Calculated properties

| formula | space group | case | method | remark | result | measured |
|---|---|---|---|---|---|---|
| La3PI3 | I4132 | - | r2SCAN+rVV10 | - | E above hull 0.0 meV/atom; cohesive energy per atom 4.66 eV per atom; electronic DOS g(EF) 0.59 per eV per atom; unrenormalised electronic heat capacity coefficient 9.73 mJ/(mol K²); ρ 5.69 g cm⁻³; DFT+SOC formation energy -1.703 eV per atom | - |
| Sc₃Ge₇ | Cmmm, No. 65 | - | r²SCAN | - | E above hull 83 meV/atom; cohesive energy per atom 4.38 eV per atom; electronic DOS g(EF) 0.32 per eV per atom; unrenormalised electronic heat capacity coefficient 7.5 mJ/(mol K²); ρ 5.89 g cm⁻³ | - |
| Sr₂Pd₃In | R-3m, No. 166 | - | r²SCAN | - | E above hull 20 meV/atom; cohesive energy per atom 3.73 eV per atom; electronic DOS g(EF) 0.43 per eV per atom; unrenormalised electronic heat capacity coefficient 6.12 mJ/(mol K²); ρ 7.69 g cm⁻³ | - |
| delafossite PdCoO₂ | R-3m, No. 166 | pressurized to 5 GPa | PBEsol+DMFT | - | Sommerfeld constant 1.356 mJ/(mol K²) | PdCoO2 (R-3m) at ambient pressure: Sommerfeld coefficient = 1.28 mJ/(mol K²) |
| W₅NbRh₂ | P-4m2, No. 115 | - | PBEsol+DMFT | - | Sommerfeld constant 22.160 mJ/(mol K²) | - |
| Cd2P3Cl | C2/c | - | r²SCAN | - | phonon entropy at 50 K 31.2 J/(mol K); phonon entropy at 100 K 76.8 J/(mol K); phonon entropy at 200 K 148.2 J/(mol K); phonon entropy at 298 K 199.2 J/(mol K); phonon entropy at 600 K 297.6 J/(mol K); phonon entropy at 1000 K 372.6 J/(mol K) | - |
| ZrNbTi₂Ge₂ | I4mm, No. 107 | - | PBEsol+DMFT | - | Sommerfeld constant 16.248 mJ/(mol K²) | - |
| Cs₂SiH₆ | Fm-3m, No. 225 | - | PET-OMAD-S (machine-learned potential) | doubtful | mean linear thermal expansivity at 300 K 40.98 ×10⁻⁶ K⁻¹; average Grüneisen parameter at 300 K 1.621; constant-pressure heat capacity (Cp) at 300 K 116.28 J/(mol K); absolute entropy at 298.15 K 162.63 J/(mol K) | - |
| Co₆Al₁₉ | C2/m, No. 12 | - | PBEsol+DMFT at 600 K with a fixed double counting | - | minimum of the magnetic-ion character at the VBM and at the CBM (DMFT, 0 if gapless or if the gap is set by a wide band) 0.00 %; electronic heat capacity coefficient by DMFT 20 mJ/(mol K²) | - |
| LaMg₅Pt₂ | Immm, No. 71 | - | r²SCAN | - | E above hull 13 meV/atom; cohesive energy per atom 3.65 eV per atom; electronic DOS g(EF) 0.51 per eV per atom; unrenormalised electronic heat capacity coefficient 9.60 mJ/(mol K²); ρ 6.20 g cm⁻³; DFT+SOC formation energy -0.658 eV per atom | - |
| Y₄CuTe₃ | Cmmm, No. 65 | - | r2SCAN+rVV10 | - | E above hull 50 meV/atom; cohesive energy per atom 4.85 eV per atom; electronic DOS g(EF) 0.71 per eV per atom; unrenormalised electronic heat capacity coefficient 13.36 mJ/(mol K²); ρ 6.00 g cm⁻³; DFT+SOC formation energy -1.212 eV per atom | - |
| Ta₃MoSe₂S₆ | Imm2, No. 44 | - | r2SCAN+rVV10 | - | E above hull 0.0 meV/atom; cohesive energy per atom 5.67 eV per atom; electronic DOS g(EF) 0.29 per eV per atom; unrenormalised electronic heat capacity coefficient 8.2 mJ/(mol K²); ρ 6.93 g cm⁻³; DFT+SOC formation energy -1.092 eV per atom | - |
| PrPtSi | I4₁md, No. 109 | - | r²SCAN | 4f levels left out | E above hull 0.0 meV/atom; electronic DOS g(EF) 0.67 per eV per atom; unrenormalised electronic heat capacity coefficient 4.71 mJ/(mol K²); ρ 9.30 g cm⁻³; DFT+SOC formation energy -1.205 eV per atom | - |
| ZrN | R-3m, No. 166 | spin-orbit: if heavy | r2SCAN with the coupling to phonons | - | γ (r2SCAN, with SOC correction if any) 2.59 mJ/(mol K²) | ZrN (Fm-3m): Sommerfeld coefficient = 2.66 mJ/(mol K²) (nearly stoichiometric composition) |
| TiCo₄Pt₃ | I4/mmm, No. 139 | pressurized to 9 GPa | PBEsol+DMFT | - | Sommerfeld constant 64.752 mJ/(mol K²) | - |
| V4Mn5Zn | P4/mmm | - | r²SCAN | - | E above hull 10 meV/atom; cohesive energy per atom 3.86 eV per atom; electronic DOS g(EF) 0.42 per eV per atom; unrenormalised electronic heat capacity coefficient 9.9 mJ/(mol K²); ρ 6.62 g cm⁻³ | - |
| WTi₃N₄ | Pmm2, No. 25 | - | PBEsol+DMFT | - | Sommerfeld constant 21.352 mJ/(mol K²) | - |
| Y₂TaIr₄Ga₃ | P-4m2, No. 115 | - | r²SCAN | - | E above hull 60 meV/atom; cohesive energy per atom 6.11 eV per atom; electronic DOS g(EF) 0.55 per eV per atom; unrenormalised electronic heat capacity coefficient 12.9 mJ/(mol K²); ρ 12.04 g cm⁻³; DFT+SOC formation energy -0.780 eV per atom | - |
| Ba₃InNb₂O₉ | P-3m1, No. 164 | - | r²SCAN | - | E above hull 50 meV/atom; cohesive energy per atom 6.08 eV per atom; electronic DOS g(EF) 0.19 per eV per atom; unrenormalised electronic heat capacity coefficient 6.8 mJ/(mol K²); ρ 6.69 g cm⁻³ | - |
| Y₅Ga₂Bi₂ | Cmce, No. 64 | - | r2SCAN+rVV10 | - | E above hull 0.0 meV/atom; cohesive energy per atom 4.56 eV per atom; electronic DOS g(EF) 0.26 per eV per atom; unrenormalised electronic heat capacity coefficient 5.58 mJ/(mol K²); ρ 6.78 g cm⁻³; DFT+SOC formation energy -0.895 eV per atom | - |
| ordered Mg₀.₅Zn₀.₅S | P-4m2, No. 115 | - | first-order quasi-harmonic phonons in HSE06 (with r2SCAN's k-mesh correction) | - | HSE06 bulk modulus (Reuss average) at 300 K 64.8 GPa; HSE06 mean CLTE, 300 K to 1000 K 7.3 ×10⁻⁶ K⁻¹; coefficient of linear thermal expansion αL at 300 K, averaged over directions (HSE06 hybrid functional) 6.3 ×10⁻⁶ K⁻¹; HSE06-calculated mean Grüneisen constant at 300 K 0.71; constant-pressure heat capacity Cp at 300 K (HSE06) 44.6 J/(mol K); (∂P/∂T)_V at 300 K (HSE06) 1.23 MPa/K | - |
| HfTaNb2C4 | Cmmm | - | PBEsol+DMFT | - | Sommerfeld constant 7.680 mJ/(mol K²) | - |
| GaAlAsBi | P3m1 | - | r²SCAN | - | lowest q = 0 optical phonon frequency ν_opt (minus sign if imaginary) 48.74 cm^-1; mean linear thermal expansivity at 300 K 5.658 ×10⁻⁶ K⁻¹; linear thermal expansion coefficient perpendicular to the c axis at 300 K 5.474 ×10⁻⁶ K⁻¹; linear thermal expansion coefficient parallel to the c axis at 300 K 6.027 ×10⁻⁶ K⁻¹; average Grüneisen parameter at 300 K 0.666; constant-pressure heat capacity (Cp) at 300 K 93.36 J/(mol K) | - |
| MgB₄ | Pnma, No. 62 | - | first-order quasi-harmonic phonons in HSE06 (with r2SCAN's k-mesh correction) | - | coefficient of linear thermal expansion αL at 300 K, averaged over directions (HSE06 hybrid functional) 5.7 ×10⁻⁶ K⁻¹; HSE06-calculated mean Grüneisen constant at 300 K 1.08; (∂P/∂T)_V at 300 K (HSE06) 2.74 MPa/K; HSE06 bulk modulus (Reuss average) at 300 K 157.5 GPa; constant-pressure heat capacity Cp at 300 K (HSE06) 68.5 J/(mol K); quasi-harmonic atomic volume at 300 K (HSE06) 8.96 Å^3/atom | heat capacity = 70.35 J/(mol K) (299.53 K, corrected for impurities), volume = 9.04 Å³/atom (diffraction) |
| HoAuSn | F-43m | - | r²SCAN | - | isochoric molar heat capacity at 50 K 35.7 J/(mol K); isochoric molar heat capacity at 100 K 60.3 J/(mol K); isochoric molar heat capacity at 200 K 70.8 J/(mol K); isochoric molar heat capacity at 298 K 72.9 J/(mol K); isochoric molar heat capacity at 600 K 74.4 J/(mol K); isochoric molar heat capacity at 1000 K 74.7 J/(mol K) | - |
| RhIrPt6 | C2/m | - | r²SCAN | - | E above hull 35 meV/atom; cohesive energy per atom 5.81 eV per atom; electronic DOS g(EF) 1.31 per eV per atom; unrenormalised electronic heat capacity coefficient 24.72 mJ/(mol K²); ρ 20.29 g cm⁻³; DFT+SOC formation energy 0.023 eV per atom | - |
| TiCo₄Al₃ | I4/mmm, No. 139 | pressurized to 9 GPa | PBEsol+DMFT | - | Sommerfeld constant 23.832 mJ/(mol K²) | - |
| HfZn₂Al₅ | C2/m, No. 12 | - | r²SCAN | - | E above hull 66 meV/atom; cohesive energy per atom 3.56 eV per atom; electronic DOS g(EF) 0.31 per eV per atom; unrenormalised electronic heat capacity coefficient 5.92 mJ/(mol K²); ρ 5.57 g cm⁻³; DFT+SOC formation energy -0.153 eV per atom | - |
| cubic perovskite BaNbO₃ | Pm-3m, No. 221 | - | r²SCAN | - | mean linear thermal expansivity at 300 K 6.905 ×10⁻⁶ K⁻¹; average Grüneisen parameter at 300 K 1.554; constant-pressure heat capacity (Cp) at 300 K 103.50 J/(mol K); absolute entropy at 298.15 K 109.25 J/(mol K) | - |
| MgNiAl₂ | Cmcm, No. 63 | - | r²SCAN | - | lowest q = 0 optical phonon frequency ν_opt (minus sign if imaginary) 137.8 cm^-1; mean linear thermal expansivity at 300 K 12.65 ×10⁻⁶ K⁻¹; average Grüneisen parameter at 300 K 1.488; constant-pressure heat capacity (Cp) at 300 K 91.96 J/(mol K); absolute entropy at 298.15 K 100.96 J/(mol K) | - |
| Pd2Pt5Zn2 | C2/m | - | r²SCAN | - | E above hull 30 meV/atom; cohesive energy per atom 4.70 eV per atom; electronic DOS g(EF) 0.82 per eV per atom; unrenormalised electronic heat capacity coefficient 17.28 mJ/(mol K²); ρ 16.47 g cm⁻³; DFT+SOC formation energy -0.295 eV per atom | - |
| PtNi₂Cu₃ | P-6m2, No. 187 | - | PBEsol+DMFT | - | Sommerfeld constant 18.984 mJ/(mol K²) | - |